Simulation summary

When HfReB4 (Cmmm) is calculated with r2SCAN, the modulus of elasticity in shear is 189.3 GPa and the tensile modulus is 465 GPa. We ran PBEsol on SrGaGeH (P3m1) (+1% isotropic strain within the (0001) plane) and found that its theoretical band gap Eg is 0.20 eV. When LaNi3Cu2 (P6/mmm) is calculated with r2SCAN, the average volume per atom is 14.4 Å³ per atom. When hexagonal close-packed yttrium (under an applied pressure of 4 GPa) is calculated with PBEsol (remark: doubtful), the directionally averaged linear coefficient of thermal expansion (CTE) at 300 K is 4.283 ×10⁻⁶ K⁻¹. Experiment gives Y (P63/mmc) at ambient pressure a linear thermal expansion coefficient of 10.6 10⁻⁶/K (polycrystal, 295 K, CRC Handbook value). When Ta2NbS3Cl3 (P3m1) is calculated with vdW-DF-cx, the net magnetization is 0.00 μ_B/atom. When Cs2TlBiF6 (I4/m) is calculated with the Bethe-Salpeter equation (on r²SCAN's bands), the Eb^BSE (lowest singlet exciton) is 0.615 eV, the energy separation from S1 to the first bright excitonic state is 0.000 meV, the total oscillator strength f_tot of the first bright exciton is 1.66 per nm³, the lowest bright exciton oscillator strength for optimally polarised light is 5.0 per nm³ and the singlet–triplet energy gap ΔEST is 504.6 meV. When PbSb2O6-type CaSb2O6 (P-31m) is calculated with r2SCAN, the density is 5.24 g/cm³, the energy relative to competing phases is -78 meV per atom and the E_coh is 4.76 eV/atom. We ran r²SCAN+rVV10 on Ca3Tl2Pb7H4 (P4/mmm) and found that its current spin polarization (I_maj − I_min)/(I_maj + I_min) is 0.0 %, its rms Fermi velocity is 8.73 10⁵ m/s, its lowest plasma frequency ωp along any direction is 1.12 eV, its ρ × λ is 19.8 10⁻¹⁶ Ω m², its resistivity–mean free path product along the most favorable axis is 13.5 10⁻¹⁶ Ω m² and its resistivity × electron MFP, worst axis is 256.4 10⁻¹⁶ Ω m². When hcp elemental lead is calculated with r2SCAN, the average volume per atom is 31.1 Å³ per atom. When Pb (P63/mmc) is measured, the volume is 29.31 Å³/atom (diffraction). When LiCuO (I4/mmm) is calculated with G0W0 with the Bethe-Salpeter equation (from r²SCAN), the lowest direct excitonic transition energy from G₀W₀ and the Bethe–Salpeter equation is 2.06 eV and the theoretical excitonic binding energy entering the optical bandgap is 0.54 eV. When ZnCoSeS (I212121) is calculated with r2SCAN, the ΔEf is -0.64 eV/atom. We ran PBEsol on hexagonal close-packed lutecium and found that its density is 10.58 g/cm³, its mean nearest-neighbour distance is 3.332 Å, its a is 3.443 Å, its unit-cell edge length c is 5.348 Å and its average Lu-site bond length (12 nearest neighbors) is 3.388 Å. In experiments on it, the density is 9.84 g/cm³ (hexagonal, 298 K) and a = 3.5, c = 5.5 Å (hcp). We ran PBE on Ba2ZrTiO6 (Fm-3m) (at 20 GPa) and found that its a is 7.984 Å, its density is 6.652 g/cm³, its mean nearest-neighbour distance is 2.126 Å, its minimum first-shell coordination distance d_min of Ti is 1.937 Å, its longest Ti–neighbour distance in the first coordination sphere is 1.937 Å and its volume change is -9.717 %. When C (Fd-3m) (-2% biaxial strain in the (001) plane) is calculated with PBEsol, the electron effective mass is 0.39 m_e. Experiment gives unstrained C (diamond, Fd-3m) an electron mass of 0.386 m_e (single crystal, conductivity, time-resolved cyclotron resonance). We ran r2SCAN on Li3H(NH2)2 (P1) and found that its density is 1.03 g/cm³, its energy relative to competing phases is 47 meV per atom and its E_coh is 3.10 eV/atom. We ran r²SCAN+U on Na3Mn2Cl5F2 (C2/m) and found that its average volume per atom is 21.4 Å³ per atom. We ran GW (G0W0 from PBE) on zinc telluride (ZnTe) and found that its theoretical min. direct gap is 2.269 eV. Experiment gives it a band gap of 2.26 eV (bulk). When Cs2AgTaSe4 (C2) is calculated with r2SCAN, the theoretical smallest direct gap is 2.43 eV. We ran SCAN on scandium orthoaluminate (ScAlO3) (I4/mcm) and found that its ΔEf is -3.49 eV/atom. When CoMg3O4 (Pm) is calculated with HSE06, the theoretical band gap Eg is 3.27 eV. When cubic dimagnesium stannide (under an applied pressure of 1 GPa) is calculated with PBE+SOC (remark: doubtful), the electronic DOS in a window of about ±0.2 eV centered on the Fermi energy is 0.086 states/eV per atom. When Zr2Os (P-3m1) is calculated with r2SCAN, the maximum local magnetic moment is 0.81 μ_B, the magnetization is 0.20 T, the magnitude of the spin polarization at the Fermi level is 1 % and the ferromagnetic stabilization energy relative to the lowest competing magnetic order is 17.7 meV per magnetic atom. We ran LDA on the (110) surface of diamond cubic Si (Fd-3m) (9.7 Å film, hydrogen-capped) and found that its surface EA is 3.66 eV. We ran r²SCAN+rVV10 on CsGeCl3 (Cmc21) and found that its electron large-polaron effective mass is 1.110 m_e, its phonon-renormalized hole mass (Fröhlich polaron) is 0.308 m_e, its Fröhlich αe is 3.02, its large electron polaron binding energy is 78.6 meV, its hole Fröhlich coupling constant α is 1.88 and its hole Fröhlich polaron binding energy E_pol is 48.2 meV. When NiSiAs (P21/c) is calculated with r2SCAN, the density is 6.08 g/cm³, the energy relative to competing phases is 102 meV per atom, the E_coh is 4.30 eV/atom and the D(EF) is 0.09 per eV per atom. We ran r2SCAN on potassium tin triiodide (KSnI3) (R-3) and found that its modulus of elasticity in shear is 3 GPa and its tensile modulus is 8 GPa. We ran PBEsol+DMFT at 600 K on Cr2SeS2 (C2/c) (double counting: following, kelvin: 600) and found that its share of the density of states projected onto magnetic ions at the poorer edge of that gap is 32 %. When Sm2MnVO6 (P21/c) (double counting: following, kelvin: 1200) is calculated with PBEsol+DMFT at 1200 K (remark: 4f levels left out), the magnetic-ion character at the poorer band edge in DMFT, set to 0 if gapless or if a wide band determines the gap is 78 %. When In3GaP4 (Pmmm) (under an applied pressure of 3 GPa) is calculated with PBEsol, the a is 3.745 Å, the unit-cell edge length b is 3.768 Å, the unit-cell edge length c is 10.76 Å, the density is 5.886 g/cm³ and the mean nearest-neighbour distance is 2.676 Å. We ran PBEsol+DMFT at 600 K with a fixed double counting, paramagnetic on FeGaGe (P4/nmm) (double counting: fixed, kelvin: 600) and found that its theoretical paramagnetic-phase band gap from dynamical mean-field theory is 0.0 eV, its m*/m_band (DMFT) is 1.5, its γ per formula unit (DMFT) is 6.0 mJ/(mol K²), its largest long-lived local moment of the paramagnet along a single axis from dynamical mean-field theory is 0.4 μ_B and its largest equal-time local moment ⟨m_z²⟩^(1/2) from dynamical mean-field theory (DMFT) is 1.77 μ_B. We ran r²SCAN+rVV10 on KBa2GdSe4 (Cmcm) and found that its maximum local magnetic moment is 7.00 μ_B, its magnetization is 0.00 T and its ferromagnetic stabilization energy relative to the lowest competing magnetic order is -2 meV per magnetic atom. We ran HSE06+D3 on Pt2SBr2 (I-4m2) and found that its maximum local magnetic moment is 0.20 μ_B and its magnetization is 0.10 T.